Q: What does r2SCAN give for K2NiF4-type Sr2TiO4 (biaxially strained by -1% in the (001) plane) (remark: doubtful)?
A: The mean electron mass is 0.63 m_e.

Task: estimate the HSE06 result for KZrAsS [#160].
Answer: calculated least direct gap 1.66 eV and density 3.99 g/cm³

Q: What does r2SCAN+rVV10 give for Mn2Zn2As2Te [#119]?
A: The density is 5.56 g/cm³, the energy above competing phases is 37 meV/atom and the cohesive energy is 3.08 eV/atom.

Measurements on TlHgCl3 (Pnma) find a band gap of 2.74 eV (single crystal, 292 K, optical absorption edge).
Task: estimate the HSE06 result for TlHgCl3 [Pm-3m].
Answer: calculated least direct gap 2.42 eV

Task: estimate the r2SCAN+rVV10 result for (H3O)2Sr(SO4)2 [#147].
Answer: energy of formation -1.6 eV/atom

Task: estimate the r2SCAN+rVV10 result for Rb2AgFeCl6 [#225].
Answer: magnetisation 0.00 T

Q: What does r2SCAN give for V4W3Ir5 [#123]?
A: The net moment is 0.2 μB/atom.

Q: What does PBE give for Dy3MgRh3 [#148]?
A: The density is 9.68 g/cm³ and the states at Fermi level is 0.41 per eV per atom.

Q: What does PBE give for ThPtAu [P-6m2]?
A: The net moment is 0.0 μB/atom.

Q: What does an independent-particle absorption spectrum (r2SCAN, shifted to HSE06's gap) give for NaBaP [P-62m]?
A: The photon energy at which absorption reaches 1 per μm is 1.69 eV, the electronic permittivity by independent particles is 7.23, the spread of the onset of absorption between polarisations is 0.40 eV and the calculated height of the onset of absorption above the band gap is 0.14 eV.

Q: What does optB88-vdW give for Ta [#229] (biaxially strained by -0.75% in the (001) plane)?
A: The density of states within about 0.2 eV of the Fermi level is 1.358 states/eV per atom, the mean Fermi velocity is 5.918 10⁵ m/s, the energy relative to the unstrained cell is 1.408 meV/atom and the mean in-plane stress, positive in tension is -1.709 GPa.

Task: estimate the r2SCAN+rVV10 result for NaLiIn2Po4 [#82].
Answer: density 5.93 g/cm³, energy above competing phases 42 meV/atom and cohesive energy 2.73 eV/atom

Task: estimate the HSE06@PBE result for an isolated sheet of CaH2O2.
Answer: ionization energy 6.4 eV

Q: What does r2SCAN give for cubic GaN with 30% cubic AlN, doped with 10^16.5 cm⁻³ Mg and 10^15 cm⁻³ P, grown at 1400 °C with anion share 1 and 10^−1 bar of hydrogen, annealed at 800 °C (remark: hydrogen from H2 or its compound with the anion, whichever gives it the lower chemical potential)?
A: The Fermi level at 300 K is 0.231 eV.

Q: What does r2SCAN give for Pt2InSb [#187]?
A: The volume is 20 Å³/atom.

Q: What does r2SCAN give for AgPt2O5 [#15]?
A: The spin polarisation of a current along its best direction is 27 %, the largest altermagnetic splitting is 0.17 eV, the mean altermagnetic splitting is 0.033 eV and the lead of the best altermagnetic order over the best other is -7.3 meV per magnetic atom.